Computed values

formula & symmetry & case & experiment & method & remark & result \\
\hline
Zr2CoAu & Amm2 & - & - & r²SCAN + SOC & - & orbital magnetic moment of cobalt with spins along the b axis 0.045 μB; Co orbital moment for magnetization along the a axis 0.049 μB \\
CuBe2GaS4 & I-42m & - & - & r²SCAN & - & r2SCAN work of adhesion to Ag(001) 0.68 J/m²; wetting ratio W_ad/2γ with Ag(001) (r²SCAN) 0.34 \\
RbIO4 & I41/a & - & - & r²SCAN & - & formation energy from the elements -0.75 eV atom⁻¹ \\
PtVSbS6 & P312 & - & - & r²SCAN+rVV10 & - & lowest energy among non-FM spin configurations, referenced to FM -39 meV per magnetic atom \\
GaSe(0001) (P6_3/mmc)/MoS2(0001) (P6_3/mmc) junction & - & - & - & r²SCAN+rVV10 with HSE06 band edges & - & hole barrier from GaSe into MoS2 0.28 eV; electron barrier from MoS2 into GaSe 0.62 eV \\
CoMn2V3(PO4)6 & P1 & - & - & r²SCAN+U & - & Pugh's ductility index (B/G) 2.49; speed of longitudinal sound waves 7.77 km s⁻¹; shear sound velocity 3.97 km s⁻¹; average sound velocity 4.45 km s⁻¹; T_D 577 K; κ_L,min 1.7 W/(m K) \\
pyrite-type PbO2 & Pa-3 & uniaxially strained by +2% along [111] & unstrained PbO2 (plattnerite, P42/mnm): density = 9.375 g/cm³ (given as specific gravity) & r²SCAN & - & a-axis length 5.394 Å; ρ 10.13 g cm⁻³; average distance from each atom to its closest neighbor 2.192 Å; minimum first-shell distance around Pb 2.183 Å; longest Pb–neighbour distance in the first coordination sphere 2.228 Å; average strain perpendicular to the loading direction -0.560 % \\
TiPd3In & C2/c & - & - & r²SCAN & - & plasma energy ħω_p 2.70 eV; rms band velocity at the Fermi level 2.86 ×10⁵ m/s; bulk resistivity × electron mean free path 20.9 ×10⁻¹⁶ Ω m²; plasma frequency along the direction where it is lowest 2.09 eV; maximum Drude plasma frequency 3.25 eV; ρ_0λ along the best axis 15.7 ×10⁻¹⁶ Ω m² \\
Ag2ZnSiTe4 & I-4 & temperature: 600, bands: hse06, carriers: electrons, doping: 19 & - & perturbation theory (r²SCAN) & - & high-frequency dielectric constant used as input to AMSET 9.2 \\
tetragonal PdO & - & - & band gap = 1.0 eV & HSE & - & calculated minimum direct band gap 0.90 eV \\
La2SnSi2 & Cmmm & - & - & r²SCAN & - & unscreened free-carrier plasma energy ħω_p 3.84 eV; minimum unscreened ħω_p over polarizations 3.38 eV; lowest-energy plasmon 14.06 eV; negative of the ratio of the real to the imaginary part of the permittivity at 633 nm 0.08; fraction of incident sunlight absorbed by an opaque specimen 44 %; VLT (10 nm film) 23 % \\
InGaN2 & I-42d & - & In0.5Ga0.5N (alloy, wurtzite, P63mc): band gap = 1.75 eV (film, 295 K, optical absorption) & optB86b-vdW & - & calculated band gap 0.38 eV \\
Sr3TiMoO7 & Imm2 & - & - & r²SCAN+U & - & Pugh's ductility index (B/G) 1.79; speed of longitudinal sound waves 7.01 km s⁻¹; shear sound velocity 3.97 km s⁻¹; average sound velocity 4.41 km s⁻¹; T_D 554 K; κ_L,min 1.5 W/(m K) \\
Al2GeSe & I-42d & magnesium atom occupying an aluminum lattice site (Mg_Al) & - & DD-RSH-CAM & - & donor level (0/+) above E_v 0.38 eV; donor level (0/+) below E_c 1.51 eV; acceptor level (-/0) above E_v 0.81 eV; acceptor level (-/0) below E_c 1.08 eV \\
chalcopyrite CuGaSe2 & - & silicon atom occupying a gallium lattice site (Si_Ga), at the defect's most favorable μ limit & - & r²SCAN with HSE06 band edges & further charges may be stable & formation energy for E_F in the middle of the band gap 0.56 eV \\
Na3Mg2CoO6 & C2/m & - & - & r²SCAN+U & - & formation energy from the elements -1.91 eV atom⁻¹ \\
Ba2WAuO6 & C2/m & - & - & PET-OMat-S (machine-learned potential) & without LO-TO splitting & highest optical phonon frequency at Γ 744 cm⁻¹ \\
perovskite SmVO3 & - & (001)-oriented surface, top layer 2 O, then O & - & r²SCAN+U & - & Δz of surface O (positive away from the slab center) -0.20 Å \\
MoAg4 & I4/mmm & - & - & PBEsol+D3(BJ)-ATM & - & average volume per atom 15.7 Å3/atom \\
CsCaUBr6 & P-31c & - & - & r²SCAN+U & - & magnetic moment at the U site 2.79 μB \\
Bi3O4I & P4/mmm & - & - & AM05 & - & formation energy from the elements -1.15 eV atom⁻¹ \\
Ra2LuAsO6 & Fm-3m & - & - & r²SCAN + SOC & - & electronic band gap at the r2SCAN+SOC level 3.34 eV \\
Sc3Fe2Si3 & Cmcm & - & - & r²SCAN & - & incompressibility 110 GPa \\
CsCuUTe3 & Cmcm & - & - & r²SCAN+rVV10 & - & largest sphere-integrated spin magnetic moment 2.17 μB \\
Ni5Al2Ge & Cmmm & spin-orbit: if heavy & - & r²SCAN with the coupling to phonons & - & r2SCAN electronic specific heat coefficient γ, including any spin-orbit correction 15.07 mJ/(mol K²) \\
MgHf2Pt2 & P4/mbm & (100)-oriented surface, top layer half a layer of Mg, then Pt & - & r²SCAN & - & vacuum work function 4.22 eV \\
Pt3AgB & R-3m & - & - & r²SCAN & - & plasma energy ħω_p 5.13 eV; rms band velocity at the Fermi level 6.06 ×10⁵ m/s; bulk resistivity × electron mean free path 12.9 ×10⁻¹⁶ Ω m²; plasma frequency along the direction where it is lowest 5.01 eV; maximum Drude plasma frequency 5.19 eV; ρ_0λ along the best axis 12.6 ×10⁻¹⁶ Ω m² \\
NiNb3Se6 & P6322 & - & - & r²SCAN & - & incompressibility 75 GPa \\
α-ZnAl2S4 & - & sulfur-on-zinc antisite defect (S_Zn) & - & DD-RSH-CAM & - & double acceptor level (2-/-) above E_v 2.75 eV; double acceptor level (2-/-) below E_c 1.11 eV \\
(H3O)C2O2Cl3·5H2O & P-1 & - & - & r²SCAN+rVV10 & - & E_above_hull 97 meV atom⁻¹; energy of cohesion 3.74 eV atom⁻¹; ρ 1.71 g cm⁻³ \\
PdAu2Bi4 & R-3m & - & - & r²SCAN+rVV10 & - & density of electronic states at ε_F 0.44 per eV per atom \\
NiAsSe & P2_13 & (100)-oriented surface, top layer AsSe, then 2 Ni & - & r²SCAN & - & vacuum work function 4.98 eV \\